crystal, space group, system, experiment, method, result
B2 AuY, "Pm-3m, cubic", -, -, GGA-PBEsol, N(E) within ~0.2 eV of EF 0.604 states/eV per atom; mean magnitude of the group velocity on the Fermi surface 6.065 10⁵ m/s; GH 34.27 GPa; Young's modulus (Voigt–Reuss–Hill average) 91.94 GPa; elastic stiffness c11 135.8 GPa; elastic stiffness c12 76.91 GPa
Fe3O3(BO3), P63/m, -, -, r²SCAN, theoretical density 4.41 g/cm³; signed distance to the hull of all other phases (positive above) 15 meV/atom; cohesive energy of the solid 5.61 eV per atom
CdS, "P63/mmc, hexagonal", -, -, GGA-PBEsol, lowest optical phonon frequency at Γ (imaginary shown as negative) 60.10 cm^-1
rock-salt ZrC, -, +0.75% biaxial strain in the (001) plane, -, r²SCAN, N(E) within ~0.2 eV of EF 0.133 states/eV per atom; free-carrier plasma energy averaged over all directions 3.180 eV; ab-plane unscreened plasma frequency 3.184 eV; orientationally averaged ρλ figure of merit 33.12 10⁻¹⁶ Ω m²; ρ0λ within the basal plane 32.83 10⁻¹⁶ Ω m²; product of resistivity and electron mean free path along the c direction 33.71 10⁻¹⁶ Ω m²
B2 YCu, -, -, -, AM05, cell volume per atom 20 Å^3/atom
V2SrTl4O8, "I41/a, tetragonal", -, -, r²SCAN+rVV10, static dielectric constant 16
AlTi3, "P63/mmc, hexagonal", at 4.5 GPa, "AlTi3 (P63/mmc) at ambient pressure: volume 16.72 Å³/atom (300 K, diffraction)", EAM (force field), cell volume per atom 17 Å^3/atom
ZnTe, -, at 0.5 GPa, ZnTe (F-43m) at ambient pressure: band gap 2.2 eV (approximate), GW (G0W0@PBEsol), computed bandgap 2.3 eV
RuTa4P, "P4/mcc, tetragonal", -, -, PBEsol with the coupling to phonons, electronic specific heat coefficient γ 45.91 mJ/(mol K²)
TiZr3N4, "Pm-3m, cubic", -, -, r²SCAN, cell volume per atom 12 Å^3/atom
OsGaSrO5, "C2/c, monoclinic", -, -, r²SCAN, spin polarisation of the current along its most favourable direction 0.0 %; largest altermagnetic band splitting 0.00 eV; mean altermagnetic spin-splitting energy ⟨ΔE⟩ 0.000 eV; altermagnetic (AM) stabilisation energy ΔE = min(E_non-AM) − min(EAM) -19.5 meV per magnetic atom
rhombohedral In2ZnS4, -, -, -, HSEsol, total magnetic moment per atom 0.0 μB/atom